## GaBeCa (space group #187)
DFT (PBEsol) results
atomic volume: 18.7 A^3/atom

## SnTiS4 (space group #74)
DFT (LDA) results
atomic volume: 20.7 A^3/atom

## AgLuS2 (space group #166)
DFT (r2SCAN) results
atomic volume: 20.7 A^3/atom

## CoFeYGe2 (space group #119)
DFT (r2SCAN) results
atomic volume: 16.3 A^3/atom

## Li4H3 (space group R-3m)
rev-vdW-DF2 results
atomic volume: 9.6 A^3/atom

## Sr2Y5As4 (space group P-3m1)
DFT (PBEsol) results
atomic volume: 30.1 A^3/atom

## NbCa3LiN4 (space group #15)
DFT (r2SCAN) results
atomic volume: 16.4 A^3/atom

## ULaO4 (space group #166)
DFT (PBE) results
atomic volume: 14.1 A^3/atom

## Si3GeSn2 (space group #119)
MACE-MPA-0 (machine-learned potential) results
atomic volume: 25.5 A^3/atom

## double perovskite calcium magnesium tungstate
DFT (r2SCAN) results
atomic volume: 11.6 A^3/atom
lab value: volume 11.60 Å³/atom (293 K, diffraction)

## ULiN2 (space group #141)
DFT (r2SCAN) results
atomic volume: 13.4 A^3/atom
lab value: volume 13.31 Å³/atom (diffraction)

## TiMoN2 (space group #160)
DFT (r2SCAN) results
atomic volume: 12.0 A^3/atom

## MoTa2H2 (space group #44)
DFT (r2SCAN) results
atomic volume: 11.3 A^3/atom

## Cd2AgPd3Mg2 (space group #123)
DFT (r2SCAN) results
atomic volume: 16.8 A^3/atom

## hexagonal close-packed titanium, -1.6% isotropic strain within the (0001) plane
DFT (PBEsol) results
atomic volume: 16.4 A^3/atom
lab value: unstrained Ti (P63/mmc): volume 17.64 Å³/atom (diffraction)

## Na3LuCl6 (space group P21/c)
hybrid DFT (HSE06) results
atomic volume: 25.3 A^3/atom